Compound & Symmetry & Case & Functional & Result & measured \\
\hline
ZnMn3Te4 & I-42m & - & r2SCAN+rVV10 & largest atomic moment 4.34 μB; magnetisation 0.00 T; lead of parallel spins over the best other order -85 meV per magnetic atom & - \\
hexagonal BaO & No. 194 & at 300 kelvin & r2SCAN+rVV10 & lattice thermal conductivity (a) 5.9 W/(m K); lattice thermal conductivity (b) 5.9 W/(m K); lattice thermal conductivity (c) 9.2 W/(m K) & BaO (Fm-3m): thermal conductivity 3 W/(m K) (300 K, experimental value quoted from Landolt-Börnstein), thermal conductivity 3 W/(m K) (ceramic, 298 K) \\